Computed values

| Formula | Symmetry | Case | Functional | Remark | Result | measured |
|---|---|---|---|---|---|---|
| Ni2AuSn4 | R-3m | As substituting for Au, 1 in 4 | MS1 | - | near-Fermi-level density of states (DOS, window half-width ≈ 0.4 eV) 0.375 states/eV per atom | - |
| ScZrSiGeAs2 | Pmm2 | - | r2SCAN-L | - | near-Fermi-level density of states (DOS, window half-width ≈ 0.4 eV) 0.534 states/eV per atom; ScZrGe2As2–ScZrSi2As2 mixing energy (P4mm endmembers as reference) 4.533 meV/atom | - |
| TiN | - | - | M11-L | - | near-Fermi-level density of states (DOS, window half-width ≈ 0.4 eV) 0.466 states/eV per atom | - |
| Ir5Rh4Co | P4/mmm | Ag substituting for Ir (site 2 of 3), 20% Ag | HSE06 | doubtful: the cell isn't fully relaxed | near-Fermi-level density of states (DOS, window half-width ≈ 0.4 eV) 0.681 states/eV per atom; near-EF spin polarization -3.28 %; total magnetization of the cell 1.725 Bohr magnetons; largest atomic spin magnetic moment 2.377 Bohr magnetons | - |
| V2MoS8 | Cmm2, orthorhombic | at 1.5 GPa | rev-vdW-DF2 | - | near-Fermi-level density of states (DOS, window half-width ≈ 0.4 eV) 0.366 states/eV per atom | - |
| HfZrCN | P4mm | Nb substituting for Zr (next to 2 C and 4 N), 1 in 12 | r2SCAN+SOC | - | near-Fermi-level density of states (DOS, window half-width ≈ 0.4 eV) 0.228 states/eV per atom | - |
| W2Si | I4/mcm, tetragonal | C_i^{0}, 24-atom cell | MS-PBEl | - | near-Fermi-level density of states (DOS, window half-width ≈ 0.4 eV) 0.523 states/eV per atom | - |
| HfPdPb | Pnma, orthorhombic | on the lattice of HfCuPb | PBEsol | - | near-Fermi-level density of states (DOS, window half-width ≈ 0.4 eV) 0.577 states/eV per atom | - |
| YTiCu5Pd | Pmm2, orthorhombic | - | r2SCAN | - | near-Fermi-level density of states (DOS, window half-width ≈ 0.4 eV) 0.569 states/eV per atom; YTiPd6–YTiCu6 mixing energy (Pmm2 endmembers as reference) -15.36 meV/atom | - |
| SrPtAl2 | R-3m, rhombohedral | V_Sr^{0}, 32-atom cell | TASK | - | near-Fermi-level density of states (DOS, window half-width ≈ 0.4 eV) 0.350 states/eV per atom | - |
| CsCl-type CaPd | - | V_Pd^{0}, 32-atom cell | PBEsol | - | near-Fermi-level density of states (DOS, window half-width ≈ 0.4 eV) 0.381 states/eV per atom | - |
| LuMn2Ge2 | Fmmm, orthorhombic | - | r2SCAN-L | - | near-Fermi-level density of states (DOS, window half-width ≈ 0.4 eV) 0.501 states/eV per atom; near-EF spin polarization -19.53 %; largest atomic spin magnetic moment 2.196 Bohr magnetons | LuMn2Ge2 (I4/mmm): ordered moment = 2.32 μB (polycrystal, for Mn, 2 K, neutron powder diffraction) |
| NiSi2P3 | Cc, monoclinic | - | r2SCAN+rVV10 | - | near-Fermi-level density of states (DOS, window half-width ≈ 0.4 eV) 0.352 states/eV per atom | - |
| La2HfRh4Ge3 | P-4m2, tetragonal | Hf_Rh^{0} (site 2 of 3), 30-atom cell | HSE06 | - | near-Fermi-level density of states (DOS, window half-width ≈ 0.4 eV) 0.478 states/eV per atom | - |
| Y4AgAu3Te2 | Imm2 | - | HSE06 | - | near-Fermi-level density of states (DOS, window half-width ≈ 0.4 eV) 0.609 states/eV per atom; Y2Ag2Te–Y2Au2Te mixing energy (P-6m2 endmembers as reference) -8.192 meV/atom | - |
| Nb9Pd26Au | I4/mmm, tetragonal | - | HSE12s | - | near-Fermi-level density of states (DOS, window half-width ≈ 0.4 eV) 0.392 states/eV per atom | - |
| ZrTiCu2Si4 | P4mm, tetragonal | V_Ti^{0}, 32-atom cell | HSE12s | - | near-Fermi-level density of states (DOS, window half-width ≈ 0.4 eV) 0.332 states/eV per atom | - |
| WPt2Co | Cmcm | - | r2SCAN | - | near-Fermi-level density of states (DOS, window half-width ≈ 0.4 eV) 0.841 states/eV per atom; near-EF spin polarization -17.00 %; largest atomic spin magnetic moment 1.573 Bohr magnetons | - |
| In5GaS8 | I-4 | - | HSE06 | - | near-Fermi-level density of states (DOS, window half-width ≈ 0.4 eV) 0.225 states/eV per atom | - |
| RuCoCu4Au3 | Imm2, orthorhombic | - | PBEsol | - | near-Fermi-level density of states (DOS, window half-width ≈ 0.4 eV) 0.755 states/eV per atom; near-EF spin polarization -37.99 %; largest atomic spin magnetic moment 1.800 Bohr magnetons | - |
| RhPd2In4 | I4/mmm | neutral Rh-on-Pd antisite, 28-atom cell | HISS | - | near-Fermi-level density of states (DOS, window half-width ≈ 0.4 eV) 0.357 states/eV per atom | - |
| Ti6SnPb | Amm2, orthorhombic | - | PBEsol | - | near-Fermi-level density of states (DOS, window half-width ≈ 0.4 eV) 1.183 states/eV per atom; Hill-averaged shear modulus GH 39.66 GPa; E_Hill 107.4 GPa; Γ-point frequency of the computational cell's topmost phonon branch 275.8 cm-1; Ti3Sn–Ti3Pb mixing energy (Cmcm endmembers as reference) 1.709 meV/atom; ν (Hill average) 0.354 | - |
| Pd2P | P31m, trigonal | - | r2SCAN | - | near-Fermi-level density of states (DOS, window half-width ≈ 0.4 eV) 0.500 states/eV per atom | - |
| Nb5RuSiGe | P-4m2, tetragonal | 2 + 2 superlattice | PBEsol | - | near-Fermi-level density of states (DOS, window half-width ≈ 0.4 eV) 0.507 states/eV per atom; Hill-averaged shear modulus GH 109.7 GPa; E_Hill 280.6 GPa; elastic constant C11 376.4 GPa; elastic constant C12 124.7 GPa; elastic constant C13 121.2 GPa | - |